[r²SCAN] WCoSi in Pnma: T_CW = 30 K
[r²SCAN] Li8NbO6 in P-1: T_CW = -14 K
[r2SCAN+U] O3-type NaCrO2: T_CW = -118 K; vs measured: Curie-Weiss temperature -290 K (roughly, from the magnetic susceptibility)
[r2SCAN+U] MnGeF6 in R-3: T_CW = -10 K